formula, symmetry, case, theory, computed band gap [eV], measured
Hg2SeS, P-4m2, -, WC, 0.00, -
WMoS4, P-6m2, -, SCAN, 0.92, "WMoS4 (alloy, P63/mmc): band gap = 1.4 eV (photoluminescence at ambient conditions)"
Ga2AlPAs2, C2, "+2.25% (001) biaxial strain, out-of-plane dimension fixed", GGA-PBEsol, 0.86, -
NaTlSe, P4/nmm, -, HSE, 1.76, -
rock-salt RbI, Fm-3m, at 0.5 GPa, GW (G0W0 from LDA), 5.93, RbI (Fm-3m) at ambient pressure: optical gap = 5.7 eV (lowest absorption peak)
Li5SbS, I4_1md, -, HSE, 2.30, -
CsTlOF2, Cmcm, -, HSE, 4.27, -
bismuth sulfide (Bi2S3), P6_3mc, -, HSE, 1.36, "Bi2S3 (Pnma): band gap = 1.26 eV (powder, 295 K, diffuse reflectance)"
PbGa2Sb2O7, R32, -, HSE, 3.69, -
CsSbO(OH)2, P2_1/m, -, HSE, 4.69, -
InAl3O6, R-3, -, r2SCAN+D3(BJ)-ATM, 4.55, -
intermetallic CsCaBi, P4/nmm, -, HSE06 with spin-orbit coupling, 1.23, -